DFT results

Q: What does r²SCAN give for Ca2BiInO6 (R-3)?
A: The calculated hydrostatic deformation potential of the lowest direct gap (dE/d ln V) is -5.32 eV and the inverse volume compressibility is 118 GPa.

Task: estimate the HSE06 + spin-orbit coupling result for p-type carriers in ordered CdTe0.5S0.5 (I-42d).
Answer: S (900 K, doping 1e+18 cm⁻³) 665 uV/K, S (900 K, doping 1e+19 cm⁻³) 467 uV/K, S (900 K, doping 1e+20 cm⁻³) 279 uV/K and S (900 K, doping 1e+21 cm⁻³) 122 uV/K

Task: estimate the HSE result for La3Y2Ta2O12 (Cm).
Answer: formation energy referenced to the C2/m phases of La5Ta2O12 and Y5Ta2O12 26.49 meV/atom

Q: What does r2SCAN + spin-orbit coupling give for conduction electrons in SnBrCl (Pnma)?
A: The S (600 K, doping 1e+18 cm⁻³) is -629 uV/K, the S (600 K, doping 1e+19 cm⁻³) is -431 uV/K, the S (600 K, doping 1e+20 cm⁻³) is -235 uV/K and the S (600 K, doping 1e+21 cm⁻³) is -67 uV/K.

Q: What does HSE give for Rb3Li2AuF9 (P-3m1)?
A: The magnitude of the largest Au magnetic moment within atomic spheres is 0.41 μ_B and the magnitude of the largest F magnetic moment within atomic spheres is 0.14 μ_B.

Task: estimate the r2SCAN+rVV10 result for InSbSe (Pnma).
Answer: shear modulus 18 GPa and elastic modulus 45 GPa

Experiment gives RhSbSe (P213) a density of 8.56 g/cm³ (pyrite type, 298 K, ordered, X-ray density).
Task: estimate the r2SCAN+rVV10 result for RhSbSe (P213).
Answer: density 8.46 g/cm3, energy relative to the most stable decomposition products -133 meV/atom and E_coh per atom 4.42 eV per atom

Experiment gives GeO2 (P42/mnm) a thermal conductivity of 52.9 W/(m K) (film, 1100 nm, along c, 300 K, time-domain thermoreflectance).
Task: estimate the r²SCAN result for alpha-quartz GeO2 (at 300 kelvin).
Answer: κ_lat 7.2 W/(m·K), kL (no isotope scattering) 7.3 W/(m·K), κL at 100 nm grain size 4.9 W/(m·K), lattice contribution to the thermal diffusivity 3.4 mm²/s, isochoric volumetric heat capacity 2.13 MJ/(m³ K) and heat-capacity-weighted mean anharmonic linewidth relative to frequency (%) 1.6

Task: estimate the HSE12s result for a neutral Al monovacancy (V_Al) (next to 8 Al, 2 Sc and 2 Ti) in ScTiAl6 (P4/mmm) (32-atom host supercell).
Answer: mean density of states in a window of roughly ±0.4 eV centred on EF 0.300 states/eV per atom

Task: estimate the r2SCAN+rVV10 result for the (001) Ba7B4S13 surface (C2/c) (top layer half a plane of S, then S, from the bulk band edges).
Answer: valence band maximum below the vacuum level 5.49 eV

Task: estimate the r²SCAN result for an isolated Ru impurity in NbAs (I41md) (remark: it replaces Nb; with a chemical potential of -1.35 eV for the replaced atom).
Answer: ΔH_sol (elemental solute reference) 0.83 eV

Task: estimate the r²SCAN result for YbThGe2O7 (C2).
Answer: R(450 nm) 8 %, R(550 nm) 6 %, R(633 nm) 11 % and R(650 nm) 11 %

Q: What does vdW-DF3-opt2 give for Co2HfGa (P4/mmm)?
A: The mean density of states in a window of roughly ±0.4 eV centred on EF is 0.751 states/eV per atom.

Q: What does r²SCAN give for Cu3SiTe3 (P-31m)?
A: The ΔHf is -0.01 eV per atom.

Task: estimate the r²SCAN result for La4Co2In5 (P2/m).
Answer: Fermi-level DOS projected onto La 5d orbitals (per eV per La atom) 0.67, Fermi-level DOS projected onto La 4f orbitals (per eV per La atom) 0.094, Fermi-level DOS projected onto Co 3d orbitals (per eV per Co atom) 0.50, Fermi-level DOS projected onto In 5s orbitals (per eV per In atom) 0.040 and Fermi-level DOS projected onto In 5p orbitals (per eV per In atom) 0.48

Q: What does r²SCAN give for Lu2Pd2O7 (Fd-3m)?
A: The ΔHf is -2.13 eV per atom.

Task: estimate the r²SCAN result for Nb2Mn (I4/mmm).
Answer: ρλ figure of merit along the worst transport axis 15.9 ×10⁻¹⁶ Ω m²

Task: estimate the GGA-PBEsol result for Zn3SeTe2 (P63mc).
Answer: lowest ω_opt(Γ) (< 0 if imaginary) 26.50 cm^-1

Q: What does SOGGA give for BaSrCd2 (R3m) (on the lattice of BaSrZn2)?
A: The mean density of states in a window of roughly ±0.2 eV centred on EF is 1.055 states/eV per atom and the mean Fermi speed is 2.609 10⁵ m/s.

Q: What does r2SCAN+rVV10 give for C3H3IO2 (Cmce)?
A: The distance to the convex hull is 246 meV/atom, the E_coh per atom is 4.55 eV per atom, the density is 2.80 g/cm3 and the formation energy per atom including spin-orbit coupling is -0.400 eV per atom.

Q: What does r2SCAN+rVV10 give for Na6AuBr8 (I4/mmm)?
A: The distance to the convex hull is 39 meV/atom, the E_coh per atom is 2.94 eV per atom, the density is 4.03 g/cm3 and the formation energy per atom including spin-orbit coupling is -1.434 eV per atom.

Q: What does r²SCAN give for RbLu(SO4)2 (P2/c)?
A: The Rb-projected mean phonon frequency is 78 cm^-1, the Lu-projected mean phonon frequency is 130 cm^-1, the S-projected mean phonon frequency is 690 cm^-1 and the O-projected mean phonon frequency is 512 cm^-1.

Task: estimate the r2SCAN with HSE06 band edges result for Si-site Al (Al_Si) in X1-Lu2SiO5 (at the defect's most favorable μ limit) (remark: further charges may be stable).
Answer: defect formation energy E^f for a mid-gap Fermi level -0.02 eV

Q: What does r2SCAN+rVV10 give for MnCr3Se8 (R-3m)?
A: The ΔHf is -0.66 eV per atom.